Computed values

Compound; Symmetry; System; Method; Remark; Volume [Å³/atom]; expt.
WCo2Pt; I4/mmm; at 5 GPa; DFT (r2SCAN); doubtful; 13; -
Na2SrGeS4; R3c; -; BEEF-vdW; -; 24; volume = 23.15 Å³/atom (296 K, diffraction)
CoMn5N4; P4/mmm; -; DFT (r2SCAN); -; 10; -
K2SrTe2; P-3m1; -; r2SCAN+rVV10; -; 40; -
PdCr2Te6; P-31m; -; r2SCAN+rVV10; -; 26; -
CdIn10SnTe12Se6; P1; -; r2SCAN+rVV10; -; 34; -
Rh2O3; R-3c; -; HSE06+D3; -; 10; -
Na2InGaSn4; I-42d; -; DFT (r2SCAN); -; 29; -
MgSn; Pm-3m; -; r2SCAN+SOC; -; 24; -
ordered TiSi0.75Ge0.25; C2/m; -; DFT (PBEsol); -; 14; -
Cs3BP2; C2/c; -; DFT (r2SCAN); -; 37; volume = 36.78 Å³/atom (diffraction)
BaPuO3; Pnma; -; r2SCAN+U; -; 17; volume = 16.84 Å³/atom (diffraction)
La12Ni6Pb; Im-3; -; DFT (r2SCAN); -; 28; -
Ca3BiTe; Cmce; -; r2SCAN+rVV10; -; 33; -
Ca5Sb3Cl; P63/mcm; -; r2SCAN+rVV10; -; 28; -
BaPbPCl; R3m; -; DFT (PBEsol); -; 31; -